CaMg2C3N6 in C2/m; PET-OMAD-S (machine-learned potential); αV/3 (300 K) 12.05 ppm/°C; Gruneisen gamma at 300 K 1.248; heat capacity Cp at 300 K 202.4 J/(mol K); S(298.15 K) 186.6 J/(mol K)
NiMnO₂ in R-3m; a learned potential, quasi-harmonic to first order, at constant pressure, on a structure that the potential relaxed and DFT didn't; heat capacity at constant pressure at 300 K by a learned potential 84.0 J/(mol K)
Lu₅Re₂C₇ in Cmmm; PBEsol, quasi-harmonic to first order, at constant pressure, with the electrons' part, if any; PBEsol specific heat at constant pressure at 300 K 269 J/(mol K)
Ti₂Pt₂BeSi in P2₁/m, element: Be; PET-MAD, harmonic (on a structure that the potential relaxed and DFT didn't); upper-to-lower edge frequency ratio of the lowest phonon band gap (machine-learning potential, 1 if no gap) 1.39; zero-point energy from a machine-learned potential 44.6 meV per atom; S_vib (298 K, MLIP) 167.4 J/(mol K); harmonic vibrational heat capacity at T = 298 K using a machine-learning force field (MLFF) 130.8 J/(mol K); average vibrational frequency of Be from a machine-learning potential 478 1/cm; single-axis rms vibrational amplitude of beryllium at 298 K with a machine learning interatomic potential 0.086 angstrom
rock-salt AgBr, under an applied pressure of 4 GPa; PET-OMAD-S (machine-learned potential); αV/3 (300 K) 12.88 ppm/°C; Gruneisen gamma at 300 K 1.480; heat capacity Cp at 300 K 49.80 J/(mol K); S(298.15 K) 99.42 J/(mol K) [experiment: AgBr (Fm-3m) at ambient pressure: linear thermal expansion coefficient 34.8 10⁻⁶/K, Grüneisen parameter 2.28 (derived from expansion, compressibility and heat capacity), heat capacity 52.4 J/(mol K) (298.15 K, evaluated compilation); AgBr (bromargyrite, Fm-3m) at ambient pressure: standard entropy 107.1 J/(mol K) (298 K)]
AlB2-type ScB₂ in P6/mmm; PET-OMAD-S (machine-learned potential); lowest zone-centre optic mode frequency (negative when imaginary) 414.0 1/cm; αV/3 (300 K) 5.589 ppm/°C; linear thermal expansion coefficient perpendicular to the c axis at 300 K 1.683 ppm/°C; linear thermal expansion coefficient parallel to the c axis at 300 K 13.40 ppm/°C; Gruneisen gamma at 300 K 1.063; heat capacity Cp at 300 K 49.50 J/(mol K) [experiment: linear thermal expansion coefficient 7.1 10⁻⁶/K (293 to 873 K, average over directions), linear thermal expansion coefficient 4.9 10⁻⁶/K (along c, 303 to 1373 K)]
AlB2-type ZrB₂; DFT (PBEsol); lowest zone-centre optic mode frequency (negative when imaginary) 461.6 1/cm; αV/3 (300 K) 4.673 ppm/°C; linear thermal expansion coefficient perpendicular to the c axis at 300 K 4.045 ppm/°C; linear thermal expansion coefficient parallel to the c axis at 300 K 5.931 ppm/°C; Gruneisen gamma at 300 K 1.331; heat capacity Cp at 300 K 48.21 J/(mol K) [experiment: linear thermal expansion coefficient 5.69 10⁻⁶/K (298 to 773 K), linear thermal expansion coefficient 6.8 10⁻⁶/K (hexagonal, in the basal plane, 298 to 1273 K), linear thermal expansion coefficient 6.93 10⁻⁶/K (along c), heat capacity 48.37 J/(mol K) (AlB2 type, 298 K)]
ScHfNi₂H₆ in Amm2; PBEsol, quasi-harmonic to first order, at constant pressure; PBEsol specific heat at constant pressure at 300 K 123 J/(mol K)
Rb2LiFeF6 in Fm-3m; harmonic phonons (r2SCAN+U, with PBE+U's Born charges); ratio of upper to lower edge of the lowest phonon band gap (r2SCAN+U, 1 if no gap) 1.02; zero-point energy (r2SCAN+U) 42.7 meV per atom; vibrational entropy at 298 K (r2SCAN+U) 279 J/(mol K); r2SCAN+U harmonic constant-volume heat capacity at 298 K 221 J/(mol K)
Zr₅Pb₃Ge in P6₃/mcm; PBEsol, quasi-harmonic to first order, at constant pressure, with the electrons' part, if any; PBEsol specific heat at constant pressure at 300 K 222.3 J/(mol K)
Li₂MnF₄ in Aea2; a learned potential, harmonic, at constant volume, on a structure that the potential relaxed and DFT didn't; harmonic vibrational heat capacity at T = 298 K using a machine-learning force field (MLFF) 142.8 J/(mol K)
ZrHfC2 in P4/mmm; DFT (PBEsol); lowest zone-centre optic mode frequency (negative when imaginary) 185.5 1/cm; αV/3 (300 K) 5.419 ppm/°C; linear thermal expansion coefficient perpendicular to the c axis at 300 K 5.410 ppm/°C; linear thermal expansion coefficient parallel to the c axis at 300 K 5.435 ppm/°C; Gruneisen gamma at 300 K 1.595; heat capacity Cp at 300 K 75.76 J/(mol K)
Zr₂PdN in Cmcm; PET-MAD, harmonic (on a structure that the potential relaxed and DFT didn't); upper-to-lower edge frequency ratio of the lowest phonon band gap (machine-learning potential, 1 if no gap) 1.77; zero-point energy from a machine-learned potential 42.7 meV per atom; S_vib (298 K, MLIP) 116.8 J/(mol K); harmonic vibrational heat capacity at T = 298 K using a machine-learning force field (MLFF) 88.0 J/(mol K)
MgRhGe in Pnma, element: Ge; a learned potential, harmonic, at constant volume, on a structure that the potential relaxed and DFT didn't; harmonic vibrational heat capacity at T = 298 K using a machine-learning force field (MLFF) 69.6 J/(mol K)
AlB2-type VB₂; DFT (PBEsol); αV/3 (300 K) 5.380 ppm/°C; Gruneisen gamma at 300 K 1.465; heat capacity Cp at 300 K 45.57 J/(mol K); S(298.15 K) 30.69 J/(mol K) [experiment: linear thermal expansion coefficient 7.6 10⁻⁶/K (300 to 1300 K), heat capacity 48.6 J/(mol K) (hexagonal), standard entropy 30.12 J/(mol K) (298.15 K)]
BaC6 in R-3m; PBEsol, quasi-harmonic to first order, at constant pressure; PBEsol specific heat at constant pressure at 300 K 82.6 J/(mol K)
SrZn₅ in P6/mmm; DFT (PBEsol); S(298.15 K) 240.06 J/(mol K)
Cd2TiSnO6 in R3; DFT (PBEsol); direction-averaged optical dielectric constant 5.420; αV/3 (300 K) 7.835 ppm/°C; Gruneisen gamma at 300 K 1.301; heat capacity Cp at 300 K 201.0 J/(mol K); S(298.15 K) 215.9 J/(mol K); polarization-averaged long-wavelength refractive index 2.328
CsCdBr3 in Pnma; a learned potential, harmonic, at constant volume, on a structure that the potential relaxed and DFT didn't; harmonic vibrational heat capacity at T = 298 K using a machine-learning force field (MLFF) 122.5 J/(mol K)
RbLaS₂ in R-3m; DFT (PBEsol); S(298.15 K) 151.04 J/(mol K)
AlB2 in P6/mmm; PET-OMAD-S (machine-learned potential); αV/3 (300 K) 11.81 ppm/°C; Gruneisen gamma at 300 K 2.030; heat capacity Cp at 300 K 48.90 J/(mol K); S(298.15 K) 35.31 J/(mol K) [experiment: heat capacity 43.64 J/(mol K) (AlB2 type), standard entropy 34.73 J/(mol K) (298.15 K)]
TiNb₂Ge₂ in Pmc2₁, element: Ge; a learned potential, harmonic, on a structure that the potential relaxed and DFT didn't; upper-to-lower edge frequency ratio of the lowest phonon band gap (machine-learning potential, 1 if no gap) 1; zero-point energy from a machine-learned potential 38.1 meV per atom; S_vib (298 K, MLIP) 139.0 J/(mol K); average vibrational frequency of Ge from a machine-learning potential 211 1/cm; single-axis rms vibrational amplitude of germanium at 298 K with a machine learning interatomic potential 0.061 angstrom
TaCrH₃ in P4/nmm, element: H; a learned potential, harmonic, on a structure that the potential relaxed and DFT didn't; upper-to-lower edge frequency ratio of the lowest phonon band gap (machine-learning potential, 1 if no gap) 4.51; zero-point energy from a machine-learned potential 156.6 meV per atom; S_vib (298 K, MLIP) 72.5 J/(mol K); average vibrational frequency of H from a machine-learning potential 1299 1/cm; single-axis rms vibrational amplitude of hydrogen at 298 K with a machine learning interatomic potential 0.129 angstrom
K2BaSnS4 in Cm; a learned potential, harmonic, at constant volume, on a structure that the potential relaxed and DFT didn't; harmonic vibrational heat capacity at T = 298 K using a machine-learning force field (MLFF) 186.4 J/(mol K)
calcite-type ScBO₃; PET-OMAD-S (machine-learned potential); lowest zone-centre optic mode frequency (negative when imaginary) 185.6 1/cm; αV/3 (300 K) 5.963 ppm/°C; Gruneisen gamma at 300 K 1.072; heat capacity Cp at 300 K 80.70 J/(mol K); S(298.15 K) 70.65 J/(mol K) [experiment: linear thermal expansion coefficient 9.72 10⁻⁶/K (calcite type, along c, 298 K)]
tetragonal GeO₂; PET-OMAD-S (machine-learned potential); lowest zone-centre optic mode frequency (negative when imaginary) 125.3 1/cm; αV/3 (300 K) 5.369 ppm/°C; linear thermal expansion coefficient perpendicular to the c axis at 300 K 6.976 ppm/°C; linear thermal expansion coefficient parallel to the c axis at 300 K 2.157 ppm/°C; Gruneisen gamma at 300 K 1.162; heat capacity Cp at 300 K 52.50 J/(mol K) [experiment: linear thermal expansion coefficient 4.51 10⁻⁶/K (tetragonal, 300 K, directional average), linear thermal expansion coefficient 7.01 10⁻⁶/K (tetragonal, in the basal plane, 300 K), linear thermal expansion coefficient 1.61 10⁻⁶/K (tetragonal, along c, 300 K), Grüneisen parameter 1.166 (rutile, 293 K, thermal, from Hill average bulk modulus, ultrasonic pulse), heat capacity 11.976 cal/(mol K) (tetragonal, 298 K)]
Ta in Im-3m; DFT (PBEsol); αV/3 (300 K) 6.612 ppm/°C; Gruneisen gamma at 300 K 1.758; heat capacity Cp at 300 K 25.42 J/(mol K); S(298.15 K) 41.27 J/(mol K) [experiment: linear thermal expansion coefficient 6.5 10⁻⁶/K (at STP), Grüneisen parameter 1.64 (300 K, thermodynamic value), heat capacity 25.36 J/(mol K) (bcc), standard entropy 9.94 cal/(mol K) (single crystal, 298 K)]
SrNi₂As₂ in I4/mmm; a learned potential, quasi-harmonic to first order, at constant pressure, on a structure that the potential relaxed and DFT didn't; heat capacity at constant pressure at 300 K by a learned potential 123.0 J/(mol K)
Ti₃NbC₄ in Pm-3m; DFT (PBEsol); αV/3 (300 K) 5.588 ppm/°C; Gruneisen gamma at 300 K 1.665; heat capacity Cp at 300 K 141.60 J/(mol K); S(298.15 K) 107.68 J/(mol K)
ZnSnF₆ in R-3; r2SCAN, harmonic, at constant volume; harmonic heat capacity CV at 298 K (r2SCAN) 167.2 J/(mol K)
Li2AuSn in F-43m, at 4 GPa; DFT (PBEsol); lowest zone-centre optic mode frequency (negative when imaginary) 132.8 1/cm; αV/3 (300 K) 14.91 ppm/°C; Gruneisen gamma at 300 K 1.617; heat capacity Cp at 300 K 92.00 J/(mol K); S(298.15 K) 127.56 J/(mol K)
ScAl₃N₄ in Cm; DFT (PBEsol); αV/3 (300 K) 3.150 ppm/°C; Gruneisen gamma at 300 K 0.704; heat capacity Cp at 300 K 131.12 J/(mol K); S(298.15 K) 98.16 J/(mol K)